Simulation summary

Q: What does r²SCAN give for ScNbMo4 [F-43m, #216]?
A: The partial DOS of Sc 3d states at E_F per eV and Sc atom is 0.27, the partial DOS of Nb 4d states at E_F per eV and Nb atom is 0.47 and the partial DOS of Mo 4d states at E_F per eV and Mo atom is 0.40.

Task: estimate the HSE06 result for Cd2Zn2SeS3 [C2, #5].
Answer: lowest optical phonon frequency at Γ (imaginary shown as negative) 64.04 cm⁻¹

Task: estimate the r²SCAN result for Cd7PbS7Se [R3m, #160].
Answer: calculated density 5.015 g/cc, average nearest-neighbor distance 2.576 Å, unit cell dimension a 4.185 Å, lattice parameter c 84.96 Å and mean distance between the lead site and the 4 closest atoms 2.906 Å

Q: What does r2SCAN+rVV10 give for Fm-3m Mg2Ge(111) on top of P63/mmc WSe2(0001)?
A: The separation work is 0.443 J/m², the smallest cross-interface atomic separation is 2.81 Å and the dipole-induced potential shift at the interface is -0.932 eV.

Q: What does r2SCAN shifted to the HSE06 gap+SOC give for Hf2RuPdBi2 [I-42d, #122]?
A: The refractive index extrapolated to infinite wavelength is 4.41, the ε_∞ is 19.4, the real refractive index (589 nm) is 5.21, the optical anisotropy Δn in the long-wavelength limit is 0.031, the birefringence at 589 nm is 0.054 and the E_onset (direct absorption, α = 1/μm) is 0.68 eV.

Task: estimate the r2SCAN+rVV10 shifted to the HSE06 gap result for C14H18N2O3S [P-1, #2].
Answer: refractive index n at 36° from [100] (λ = 589 nm) 1.54, refractive index at 589 nm approximately along c* 1.87 and refractive index at 589 nm in a direction 44° from the b axis 1.98

Task: estimate the r²SCAN result for CaPt2As2 [P4/nmm, #129].
Answer: unscreened Drude plasma energy 4.11 eV, minimum unscreened plasma energy over polarizations 2.96 eV, lowest volume plasmon energy E_p 15.03 eV, −ε′/ε″ (633 nm) 0.58, percentage of solar radiation absorbed by an opaque slab 43 % and visible light transmission (VLT) through a 10 nm film 41 %

Task: estimate the DSH result for InGa2P3 [Cmc21, #36].
Answer: calculated VBM–CBM gap 2.25 eV

Task: estimate the r2SCAN+rVV10 result for Sc5AsTe5 [C2/m, #12].
Answer: real part ε_1 of the complex permittivity for 633 nm light 9.6 and absorptive part ε_2 of the complex permittivity for 633 nm light 6.9

Q: What does r²SCAN give for BaSrBiSbO6 [P-1, #2]?
A: The mean atoms-in-molecules (AIM) charge on Ba is 1.58 e, the mean atoms-in-molecules (AIM) charge on Sr is 1.64 e, the mean atoms-in-molecules (AIM) charge on Bi is 1.97 e, the mean atoms-in-molecules (AIM) charge on Sb is 3.00 e and the mean atoms-in-molecules (AIM) charge on O is -1.37 e.

Task: estimate the r2SCAN+rVV10 result for La2AuAlTe5 [Cmc21].
Answer: average Bader volume per La atom 23.3 Å^3, average Bader volume per Au atom 25.4 Å^3, average Bader volume per Al atom 8.3 Å^3 and average Bader volume per Te atom 38.9 Å^3

Q: What does HSE06 give for a N-on-Al antisite defect in GaAl2N3 [Cm, #8] (site at 0.67 0 0.33, multiplicity 2, Wyckoff letter a) (remark: further charges may be stable)?
A: The trap level E_t − E_v (1-/2-) is 3.86 eV and the trap depth E_c − E_t (1-/2-) is 0.82 eV.

Task: estimate the r2SCAN+SOC result for n-type carriers in Y2Cu2O2TeSe [P4mm, #99].
Answer: peak relaxation-time-normalized power factor at 300 K with S at least 100 μV K⁻¹ in absolute value 2.5 ×10¹⁰ W/(m K² s)

Q: What does r²SCAN give for the Hf2MoIr(110) surface [Fm-3m, #225]?
A: The workfunction is 4.35 eV.

Task: estimate the r²SCAN result for V3Mo8 [C2/m, #12] (remark: metallic, and in good metals electrons carry most of the heat).
Answer: ratio of bulk to shear moduli (K/G) 2.37, longitudinal sound velocity v_L 6.53 km/s, transverse elastic wave velocity v_t 3.39 km/s, v_m 3.79 km/s, Debye temperature θ_D 459 K and minimum lattice contribution to the thermal conductivity 1.2 W/(m·K)

Q: What does r2SCAN+rVV10 with HSE06 band edges give for Ba substituting for K in K2AgAs3Se6 [P21/c, #14] (Wyckoff position 4e (0.28, 0.63, 0.61), at the chemical potential limit most favorable to the defect) (remark: further charges may be stable)?
A: The defect formation enthalpy with the Fermi energy at midgap is 0.61 eV.

Task: estimate the r2SCAN+rVV10 result for P-6m2 MoC(10-11) on top of R3m MoS2(0001) (remark: this method failed a lab check: work of separation).
Answer: separation work 1.38 J/m²

Q: What does r²SCAN give for NbFe2Ni8 [C2/m, #12]?
A: The elastic stiffness C11 is 329 GPa, the elastic stiffness C12 is 175 GPa, the elastic stiffness C13 is 117 GPa, the elastic stiffness C22 is 274 GPa, the elastic stiffness C23 is 170 GPa and the elastic stiffness C33 is 324 GPa.

Task: estimate the r2SCAN+rVV10 result for amorphous Ge0.49S0.36Sb0.15 (remark: a learned potential made the glass).
Answer: specific heat capacity in the harmonic approximation at 500 K 0.371 J/(g K) and specific heat capacity in the harmonic approximation at 600 K 0.374 J/(g K)

Task: estimate the vdW-DF3-opt2 result for chalcopyrite CuInSe2 [I-42d].
Answer: atomic volume 24.8 Å^3/atom
Experimentally, it has a volume of 24.29 Å³/atom (diffraction).

Q: What does r²SCAN give for Ta3Fe3AlSi5 [Immm, #71]?
A: The rigidity modulus is 128 GPa and the Young's modulus (Y) is 317 GPa.

Q: What does r²SCAN give for VCr2 [Fd-3m, #227]?
A: The atomic volume is 12.3 Å^3/atom.

Task: estimate the vdW-DF-cx+U result for ErPdSb [F-43m].
Answer: net magnetic moment μ 1.00 μ_B/atom

Task: estimate the r2SCAN+rVV10 result for Y5Sb4Se [Immm, #71].
Answer: shortest Y–Se distance 3.01 Å and shortest Y–Sb distance 3.04 Å